TiZrHf₂O₈ (space group Cmm2, #35), (001) in-plane biaxial strain of -1.2% | DFT (PBEsol) | average volume per atom 12 Å3/atom
Mo₂GeC (space group P6₃/mmc, #194) | r2SCAN meta-GGA | average volume per atom 13 Å3/atom
Ta₄Ti₄SiGe₃ (space group Amm2, #38) | HSE06 hybrid DFT | average volume per atom 17 Å3/atom
La7YO12 (space group Pm), -1.6% biaxial strain in the (001) plane | DFT (PBEsol) | average volume per atom 15 Å3/atom
C40 TaSi₂ | DFT (PBE) | average volume per atom 15 Å3/atom; vs lab value: volume 14.47 Å³/atom (diffraction)
Co₄Mn₃Ge (space group R3̄m, #166) | r2SCAN meta-GGA | average volume per atom 11 Å3/atom
IrAgRb₂F₆ (space group Fm3̄m, #225) | r2SCAN meta-GGA | average volume per atom 17 Å3/atom
rock-salt BaO | DFT-LDA | average volume per atom 20 Å3/atom
VZrTaN₃ (space group P6̄, #174) | BEEF-vdW | average volume per atom 11 Å3/atom
MoIr2Al8 (space group Immm) | r2SCAN meta-GGA | average volume per atom 15 Å3/atom
CrNiNa₂F₇ (space group Imma, #74) | r2SCAN+U | average volume per atom 12 Å3/atom; vs lab value: volume 12.37 Å³/atom (diffraction)
Zn₂CaSSe₂ (space group I4̄m2, #119) | r2SCAN meta-GGA | average volume per atom 25 Å3/atom
C₅H₆FN₃O₃ (space group P2₁/m, #11) | r2SCAN+rVV10 | average volume per atom 9 Å3/atom; vs lab value: volume 9.76 Å³/atom (150 K, diffraction)
Zn₂BeTe₃ (space group P3m1, #156), at a pressure of 1 GPa | r2SCAN meta-GGA | average volume per atom 26 Å3/atom
AgZnGaS3 (space group I-42d) | r2SCAN meta-GGA | average volume per atom 21 Å3/atom
InLuN₂ (space group I4₁/amd, #141) | r2SCAN meta-GGA | average volume per atom 13 Å3/atom
TiNBr (space group R-3m) | DFT-LDA | average volume per atom 15 Å3/atom; vs lab value: TiNBr (Pmmn): volume 18.26 Å³/atom (diffraction)
ZrVS₂Se₂ (space group C2/m, #12) | rev-vdW-DF2 | average volume per atom 21 Å3/atom
Ni₂ZrSi₂ (space group I4/mmm, #139), (001) in-plane biaxial strain of +2% | r2SCAN meta-GGA | average volume per atom 14 Å3/atom; vs lab value: unstrained Ni2ZrSi2 (I4/mmm): volume 13.61 Å³/atom (diffraction)
ZnNi₂ (space group P2/m, #10) | r2SCAN meta-GGA | average volume per atom 11 Å3/atom
Na₂BaMnP₂O₈ (space group P3̄m1, #164) | r2SCAN+U | average volume per atom 13 Å3/atom
CuNi₂Nb (space group I4/mmm, #139) | r2SCAN-L | average volume per atom 13 Å3/atom
HfTe₄ (space group P4/mcc, #124) | r2SCAN+rVV10 | average volume per atom 31 Å3/atom
Bi₂Rh₃S₂ (space group R3̄m, #166) | r2SCAN meta-GGA | average volume per atom 19 Å3/atom